First-principles data

Calculations on Sn2GeTe3 (#164) with r2SCAN+rVV10 yield a principal EFG component V_zz at the Sn site of -0.63 ×10²¹ V/m², a Sn quadrupolar asymmetry parameter η_Q of 0.00, a principal EFG component V_zz at the Ge site of -0.70 ×10²¹ V/m², a Ge quadrupolar asymmetry parameter η_Q of 0.00, an absolute value of the nuclear quadrupole coupling constant of germanium of 3.31 MHz and a highest pure quadrupole resonance frequency of germanium of 0.551 MHz.
With r2SCAN+U shifted to the HSE06 gap, we obtain for LaBi3Mn8O20 (#6) a theoretical absorption onset relative to the band gap of 0.07 eV, a direct optical absorption onset E_onset at 10 μm⁻¹ of 3.21 eV, a direct absorption coefficient at 589 nm of 0.00 per μm and an ideal PCE at 0.5 μm absorber thickness (direct transitions only) of 10.1 %.
Calculations on La4SnSe3 (#139) with GGA-PBEsol yield an average DOS within approximately ±0.4 eV of the Fermi level of 0.478 states/eV per atom.
With HSE06 with spin–orbit coupling, we obtain for electrons in Ba3Sc2O5Se (P4/mmm) a Seebeck coefficient at 900 K and a carrier concentration of 1e+18 cm⁻³ of -610 μV/K, a Seebeck coefficient at 900 K and a carrier concentration of 1e+19 cm⁻³ of -413 μV/K, a Seebeck coefficient at 900 K and a carrier concentration of 1e+20 cm⁻³ of -228 μV/K and a Seebeck coefficient at 900 K and a carrier concentration of 1e+21 cm⁻³ of -85 μV/K.
Calculations on AgTe2O6 (#162) with r²SCAN yield a mean net atomic charge of Ag from Bader analysis of 0.78 e, a mean net atomic charge of Te from Bader analysis of 3.06 e and a mean net atomic charge of O from Bader analysis of -1.15 e.
Calculations on V6C3B (#146) with GGA-PBEsol yield an average DOS within approximately ±0.2 eV of the Fermi level of 0.543 states/eV per atom.
With r2SCAN with HSE06 band edges, we obtain for Ga on the Ge site (Ga_Ge) in Ga2GeO5 (#63) (Δμ at the growth limit of lowest defect ΔH_f) a formation energy (E_F = E_g/2) of 0.78 eV.
Calculations on LiMnAs2O7 (P1) with r2SCAN+U yield an E(VB) − E(VB−1) in the spin channel of the valence-band maximum of 0.79 eV.
With r²SCAN, we obtain for Sr2AgSn2 (#12) a theoretical bandgap of 0.00 eV.
With r2SCAN+rVV10, we obtain for Sn4SI6 (#12) a B/G of 2.02, a speed of sound (longitudinal) of 2.51 km/s, a transverse sound velocity of 1.37 km/s, a Debye-averaged speed of sound of 1.53 km/s, a Θ_D of 138 K and a minimum lattice thermal conductivity κ_min of 0.27 W/(m·K).
Calculations on holes in Cs3BAs2 (#15) with HSE06 with spin–orbit coupling yield a maximum power factor per unit relaxation time (PF/τ) at 300 K of 8.0 ×10¹⁰ W/(m K² s), a maximum power factor per unit relaxation time (PF/τ) at 600 K of 8.6 ×10¹⁰ W/(m K² s) and a maximum power factor per unit relaxation time (PF/τ) at 900 K of 9.5 ×10¹⁰ W/(m K² s).
Calculations on a Sn atom occupying a Bi lattice site (Sn_Bi) in BiCdS2Br (#12) with HSE yield an ε(+1/−1) − E_v of 1.14 eV and an E_c − ε(+1/−1) of 1.44 eV.
Calculations on a Sc atom occupying a Hf lattice site (Sc_Hf) in Hf2(CN2)N2 (#164) with HSE yield an ε(+1/−1) − E_v of 0.54 eV and an E_c − ε(+1/−1) of 3.00 eV.
Calculations on MnNi12Ga3 (P4/mmm) with r²SCAN yield a saturation magnetic polarisation J_s of 0.55 T and a P(E_F) of -33 %.
With DFT-LDA, we obtain for EuRhGa (P4/nmm) a total magnetic moment per atom of 2.33 μB per atom.
With r²SCAN, we obtain for Ba2TlSbO6 (#87) (at 4 GPa) (remark: without LO-TO splitting) an ω_max(Γ) of 736 cm^-1.
Calculations on BeWO(PO4)2 (#13) with HSE yield a theoretical smallest direct gap of 3.87 eV.
With r2SCAN with spin–orbit coupling, we obtain for V3FeRu (#12) a magnetic anisotropy constant K of 0.13 MJ/m³, a MCA energy of 0.018 meV per magnetic atom, a magnetocrystalline anisotropy field μ₀H_A of 1.0 T, a hardness parameter κ of 1.27, a BH_max limit of 20 kJ/m³ and a spin-only saturation magnetization μ₀M_s of 0.32 T.
Calculations on TlSnVI6 (#149) with r2SCAN with spin–orbit coupling yield an orbital contribution to the V magnetic moment with spins oriented along the c axis of -0.041 μB and an orbital moment μ_L of V with magnetisation parallel to [1 −1 0] of -0.033 μB.
Experimentally, unstrained ZrO2 (monoclinic, P21/c) has a smallest direct gap of 5.3 eV (electron energy loss spectroscopy). Calculations on rutile-type ZrO2 (P42/mnm) (+1% biaxial strain in the (001) plane) with HSE12s yield a theoretical smallest valence-to-conduction band gap at the same k-point of 5.484 eV.
With r²SCAN, we obtain for ordered Li2Te0.5S0.5 (#123) an electron effective mass of 0.39 m0.
With r²SCAN, we obtain for La4Ag2ZnAl (R-3m) a La 5d partial density of states at the Fermi level per eV per La atom of 1.33, a La 4f partial density of states at the Fermi level per eV per La atom of 0.11, an Ag 4d partial density of states at the Fermi level per eV per Ag atom of 0.11, a Zn 3d partial density of states at the Fermi level per eV per Zn atom of 0.015 and an Al 3p partial density of states at the Fermi level per eV per Al atom of 0.52.
Calculations on a Nb atom occupying a W lattice site (Nb_W) in ordered W0.5Mo0.5Se2 (#35) (Δμ at the growth limit of lowest defect ΔH_f) with r2SCAN+rVV10 with HSE06 band edges yield a defect formation energy at the valence band maximum (q = 0) of 0.24 eV and a defect formation energy at the valence band maximum (q = -1) of 0.34 eV.
With PET-OMat-S (machine-learned potential), we obtain for TiNb2Mo(110) surface (#216) (4.5 Å thick film) a surface energy σ of 1.94 J m⁻².